Experimental results

| composition | cell volume V, lab-measured |
|---|---|
| Y2RhSi3 (AlB2-derived hexagonal, P63/mmc, 24 atoms per cell, powder X-ray diffraction) | 451.9 Å³, or 18.83 Å³ per atom |